NaCl(100)/KZnF$_{3}$(100), fit 3 / r²SCAN+rVV10 with HSE06 band edges / valence band offset (NaCl relative to KZnF$_{3}$): 0.0812 eV / conduction band offset (NaCl relative to KZnF$_{3}$): 0.389 eV
orthorhombic FrGeH$_{3}$ (Pmn2$_{1}$, no. 31) / r²SCAN+rVV10 / theoretical E$_{g}$: 2.17 eV
SrWON2 (P1), W vacancy, site 1a at 0.64 0.62 0.11, in equilibrium with the phases into which the crystal would decompose / r²SCAN with HSE06 band edges (remark: further charges may be stable) / defect formation energy at mid-gap: 4.00 eV
GaGe3Cl7 (C2/m) / r²SCAN+rVV10 / hole mass along an axis tilted 14° from [101]: 0.76 m₀ / hole effective mass along the b axis: 0.79 m₀ / hole mass along an axis tilted 2° from [10$\bar{1}$]: 4.1 m₀
orthorhombic MgSnN$_{2}$ (Pbam, no. 55) / HSE06 / theoretical E$_{g}$: 2.13 eV [observed: MgSnN2 (alloy, Fm-3m): band gap = 2.3 eV]
c-In$_{2}$O$_{3}$, Zn–Mg defect pair (Zn$_{In}$–Mg$_{In}$) / HSE06 (remark: the host may rearrange around Mg_In–Zn_In(+1); shallow levels aren't counted) / highest stable charge state: 1 e
monoclinic Sr$_{2}$Sb$_{2}$O$_{2}$Se$_{3}$ (C2/m, no. 12) / r2SCAN / elastic constant C$_{46}$: -1.6 GPa
ZrCrAs (Pnma), on the lattice of ZrCrP / r2SCAN / average nearest-neighbor distance ⟨d$_{NN}$⟩: 2.533 angstrom / average As-site bond length (9 nearest neighbors): 2.611 angstrom